Measured properties

KFe3(SO4)2(OH)6 (jarosite, R-3m, hexagonal axes, 78 atoms per cell, synthetic, heated to 200 C) by measurement -> unit cell volume 794.5 Å³
FeBiO3 (R-3m, hexagonal axes, Z = 3, diffraction) by measurement -> unit cell volume 185.2 Å³
Be2Fe (C14, P63/mmc, 12 atoms per cell) by measurement -> unit cell volume 105.4 Å³
Sb2FeO4 (Pb3O4 type, P42/mbc, 28 atoms per cell) by measurement -> unit cell volume 435.9 Å³
LuInPd2 (Fm-3m, 16 atoms per cell, powder X-ray diffraction) by measurement -> unit cell volume 292.1 Å³
PbCl4 (C2/c, 20 atoms per cell, 150 K, diffraction) by measurement -> unit cell volume 608.1 Å³
ThSe (rock-salt, Fm-3m, 8 atoms per cell) by measurement -> unit cell volume 202.3 Å³
LaRu4Sb12 (Im-3, 34 atoms per cell, single crystal) by measurement -> unit cell volume 798.4 Å³
PtPb (B8_1, P63/mmc, Z = 2) by measurement -> unit cell volume 85.97 Å³
YB12 (cubic, Fm-3m, Z = 4) by measurement -> unit cell volume 422.2 Å³
Sn (tetragonal, I41/amd, 4 atoms per cell, powder, 298 K, X-ray diffraction) by measurement -> unit cell volume 108.2 Å³
CoH8C3N2O6 (P212121, Z = 4, 290 K, diffraction) by measurement -> unit cell volume 807.3 Å³
Na9CrMo6O24 (R-3c, hexagonal axes, 240 atoms per cell, 298 K, diffraction) by measurement -> unit cell volume 3592 Å³
HfSiO4 (I41/amd, Z = 4) by measurement -> unit cell volume 258.4 Å³
SmAsS (Pnma, Z = 4, diffraction) by measurement -> unit cell volume 257.7 Å³
AcOCl (tetragonal, P4/nmm, Z = 2) by measurement -> unit cell volume 127.3 Å³
Ba2GdPaO6 (Fm-3m, Z = 4, X-ray powder camera) by measurement -> unit cell volume 675.4 Å³
TmMnO3 (hexagonal, LuMnO3 type, P63cm, Z = 6, prepared at 1400 °C, air-quenched) by measurement -> unit cell volume 364.4 Å³
C4H3NOS2 (P-1, Z = 2, 298 K, diffraction) by measurement -> unit cell volume 281.9 Å³
Sr2FeO3Cl (P4/nmm, 14 atoms per cell) by measurement -> unit cell volume 219.7 Å³
Sc2SO2 (P63/mmc, 10 atoms per cell, diffraction) by measurement -> unit cell volume 134.3 Å³
PrB2Ru3 (P6/mmm, Z = 1, diffraction) by measurement -> unit cell volume 79.91 Å³
Mo2B (C16, I4/mcm, Z = 4) by measurement -> unit cell volume 146.3 Å³
Ti3Ir (Cr3Si type (A15), Pm-3n, Z = 2) by measurement -> unit cell volume 125.5 Å³
NaBi (P4/mmm, Z = 1, powder) by measurement -> unit cell volume 57.46 Å³
ZrS2 (CdI2 type, P-3m1, Z = 1) by measurement -> unit cell volume 68.12 Å³
NiH4SeO5 (P21/c, 44 atoms per cell, diffraction) by measurement -> unit cell volume 418.5 Å³
Cs2CoF6 (Fm-3m, Z = 4) by measurement -> unit cell volume 706.2 Å³
CuAg3S2 (I41/amd, 48 atoms per cell, diffraction) by measurement -> unit cell volume 883.9 Å³
Pt2Te3 (rhombohedral, R-3m, Z = 6, hexagonal axes) by measurement -> unit cell volume 706.2 Å³
SrZnF4 (I41/a, 24 atoms per cell, diffraction) by measurement -> unit cell volume 346 Å³
Ce2Si3Rh (P-62c, Z = 4, diffraction) by measurement -> unit cell volume 498.9 Å³